Formula & Space group & Case & Theory & Remark & Top optical phonon [cm-1] & measured \\
\hline
TiPtHg & P4/nmm & +3.6% shear strain between [100] and [001] & hybrid DFT (HSE06) & without LO-TO splitting & 267 & - \\
Sc$_3$TiPd$_{12}$ & P$\bar{3}$m1 & - & DFT-PBEsol & without LO-TO splitting & 233 & - \\
HgCd$_4$SSe$_4$ & R3m & on the lattice of HgZn4SSe4 & DFT-PBEsol & without LO-TO splitting & 346 & - \\
WSSe & C2/m & - & optPBE-vdW & without LO-TO splitting & 352 & WSSe (Janus 2H-type monolayer, P3m1): highest zone-centre phonon = 423 cm⁻¹ (monolayer, 10 K, Raman) \\
SmScSi & I4/mmm & - & DFT (r2SCAN) & without LO-TO splitting & 269 & - \\
MgCa$_3$O$_4$ & Cmmm & - & DFT (r2SCAN) & without LO-TO splitting & 538 & - \\
MgCdTeSe & R3m & - & r²SCAN+rVV10 & without LO-TO splitting & 248 & - \\
Rb2Pd3S4 & Fddd & - & DFT (r2SCAN) & without LO-TO splitting & 356 & - \\
BaCaPb & Pnma & - & DFT (r2SCAN) & without LO-TO splitting & 167 & - \\
NaSnAlF6 & P1 & - & PET-MAD-S 1.6+D3(BJ) (machine-learned potential) & doubtful: it relaxed to a cell whose proportions differ from the given one's by over 8%; without LO-TO splitting & 614 & - \\
In$_4$GaAs$_5$ & I$\bar{4}$ & - & MACE-MPA-0 (machine-learned potential) & without LO-TO splitting & 229 & In0.8Ga0.2As (alloy, F-43m): highest zone-centre phonon = 250 cm⁻¹ (far-infrared reflectivity) \\
3R-tungsten disulphide & - & +1.2% shear strain between [11-20] and [1-100] & r²SCAN+D3(BJ) & without LO-TO splitting & 439 & unstrained WS2 (P63/mmc): highest zone-centre phonon = 438.3 cm⁻¹ (powder, 300 K, infrared reflectance) \\
MnNi$_2$Al$_3$ & P4/mmm & - & DFT-PBEsol & without LO-TO splitting & 359 & - \\
InGa3P3As & R3m & -1% biaxial strain in the (0001) plane & hybrid DFT (HSE06) & without LO-TO splitting & 377 & - \\
MoSi2-type Au$_2$Al & I4/mmm & - & DFT (LDA) & without LO-TO splitting & 201 & - \\
molybdenum(III) chloride & P$\bar{3}$1c & - & r²SCAN+U+rVV10 & without LO-TO splitting & 344 & - \\
In$_5$Sb$_3$As$_2$ & C2 & - & PET-OMAD-S (machine-learned potential) & without LO-TO splitting & 209 & - \\
Ba3Pb2(BO3)3Br & C2221 & - & DFT (r2SCAN) & without LO-TO splitting & 1274 & - \\
Sn$_2$PtS$_6$ & P$\bar{3}$m1 & - & PET-OMat-S+D3(BJ) (machine-learned potential) & without LO-TO splitting & 360 & - \\
CaMg$_2$CdO$_4$ & Cmmm & +3% biaxial strain in the (001) plane & r²SCAN+D3(BJ)-ATM & without LO-TO splitting & 565 & - \\
LaAg$_5$ & F$\bar{4}$3m & - & PET-OMat-S (machine-learned potential) & without LO-TO splitting & 217 & - \\
In3Al2P3As2 & Imm2 & -2% biaxial strain in the (001) plane & DFT (r2SCAN) & without LO-TO splitting & 431 & - \\
Zn5SeTe4 & Imm2 & - & PET-OMat-S (machine-learned potential) & without LO-TO splitting & 200 & - \\
In$_5$P$_3$Sb$_2$ & Imm2 & - & PET-OMAD-S (machine-learned potential) & without LO-TO splitting & 323 & - \\